Simulation summary

r2SCAN+rVV10 shifted to the HSE06 gap run on Ruddlesden–Popper Cs₂SnI₂Cl₂ finished: RI at 589 nm (polarization ⊥ c) = 2.60, refractive index for 589 nm light polarised parallel to the c-axis = 2.22
r2SCAN run on Hf₃MnCo₂ (space group P4/mmm) finished: reflectance dip wavelength = 670 nm, R at the reflectance dip = 45 %
r2SCAN + SOC run on Li3Pb2PaS6 (space group C2/m) finished: spin-orbit-induced spin splitting in the valence band = 0.00 meV, spin-splitting coefficient α_VB = 0.00 eV Å, SOC-induced conduction-band spin splitting = 0.00 meV, spin-splitting coefficient α_CB = 0.00 eV Å
r2SCAN+rVV10 run on CaIrCl6 (space group C2/m) finished: CBM effective mass = 20.00 mₑ
r2SCAN run on Ca₂MnS₃ (space group Pnma) finished: K/μ = 2.01, longitudinal wave velocity = 5.58 km/s, transverse sound velocity = 3.05 km/s, mean sound velocity v_m = 3.40 km/s, T_D = 363 K, glass limit of κ_lat = 0.84 W/mK
r2SCAN+U shifted to the HSE06 gap run on Rb3Cu2CoF9 (space group Cm) finished: refractive index n for 589 nm light polarised at 20° to the c axis = 1.65, refractive index at 589 nm for light polarized along b = 1.66, n (λ = 589 nm, E at 19° to a) = 1.66
r2SCAN+rVV10 and r2SCAN run on 3R-moly disulfide finished: elastic stiffness constant C11 = 234 GPa, elastic stiffness constant C12 = 61.9 GPa, elastic stiffness constant C13 = 13.2 GPa, elastic stiffness constant C33 = 43.9 GPa, elastic stiffness constant C44 = 15.6 GPa, elastic stiffness constant C14 = 3.8 GPa [measured: C33 = 48.32 GPa (3-layer polytype, Raman interlayer breathing modes), C44 = 16.9 GPa (3-layer polytype, Raman interlayer shear modes)]
r2SCAN run on Sn(SeO3)2 (space group Pa-3) finished: number of 5s electrons per tin atom in filled states = 0.6, normalized first moment of the occupied Sn 5s projected density of states about the VBM = -7.21 eV, number of 5p electrons per tin atom in filled states = 1.0, normalized first moment of the occupied Sn 5p projected density of states about the VBM = -4.66 eV, number of 4p electrons per selenium atom in filled states = 2.1, normalized first moment of the occupied Se 4p projected density of states about the VBM = -4.44 eV
r2SCAN run on AcTaO₄ (space group I4₁/a) finished: ΔH_f = -3.51 eV atom⁻¹
r2SCAN+rVV10 run on Rb₃ScPu₂S₆ (space group C2/m) finished: convex hull distance ΔE_hull = 10 meV/atom, crystal binding energy relative to isolated atoms = 4.68 eV atom⁻¹, density = 5.05 g/cm^3, formation energy with SOC = -1.955 eV atom⁻¹
r2SCAN run on Ba2Mg3Pt2 (space group C2/m) finished: mean Ba Bader volume = 30.2 Å^3, mean Mg Bader volume = 12.5 Å^3, mean Pt Bader volume = 44.1 Å^3
r2SCAN run on Mg2YSi2 (space group I4/mmm) finished: theoretical bandgap = 0.00 eV